DFT results

r²SCAN predicts that Ba2TaMoO6 (space group R-3m) has a volume per atom of 13.8 Å3/atom.

r2SCAN+rVV10, from the Fermi surface predicts that KAg4As2 (space group R-3m) has a directionally averaged Drude plasma energy of 3.64 eV.

r²SCAN predicts that B2 ScCu has a volume per atom of 16.9 Å3/atom. Experiment gives it a volume of 17.26 Å³/atom (diffraction).

r2SCAN+rVV10 gives CaGeN2 (space group I-42d) a theoretical bandgap energy of 3.33 eV.

PET-OMat-S (machine-learned potential) gives rock-salt CaS (space group Fm-3m) (+0.8% biaxial strain in the (111) plane) an elastic strain energy of 0.998 meV per atom and an average of the two in-plane principal stresses (tension taken as positive) of 0.851 GPa.

PET-OMat, quasi-harmonic to first order, on a structure that the potential relaxed and DFT didn't predicts that Y3MgO (space group Pm-3m) has an αc (300 K, MLIP) of 12.1 10⁻⁶/K.

GGA-PBEsol predicts that NaYS2 (space group R-3m) has a bulk modulus of 49 GPa.

GGA-PBE gives LiBaNbO4 (space group I-4) a formation energy from the elements of -2.72 eV per atom.

GGA-PBEsol gives ScAlO3 (space group R3c) an ε_inf of 4.23, a wavenumber of the lowest optical phonon at the Γ point of 236 cm^-1, a highest zone-centre phonon wavenumber with the longitudinal-optical (LO) correction of 781 cm^-1 and a mean wavenumber of the polar vibrational modes of 347 cm^-1.

GFN1-xTB (tight binding) gives GaAlP2 (space group P3m1) a volume per atom of 21.9 Å3/atom.

r²SCAN gives alpha-RuP4 (space group P21/c) a theoretical bandgap energy of 0.96 eV. In experiments on RuP4 (P21/c), the band gap is 0.38 eV (r, CdP4 type, powder, 300 to 500 K, thermal gap, twice the resistivity activation energy, resistivity vs temperature).

GGA-PBEsol gives the (0001) surface of β-Ge3N4 (space group P63/m) (6.2 Å film) a conduction band minimum below the vacuum level of 5.25 eV.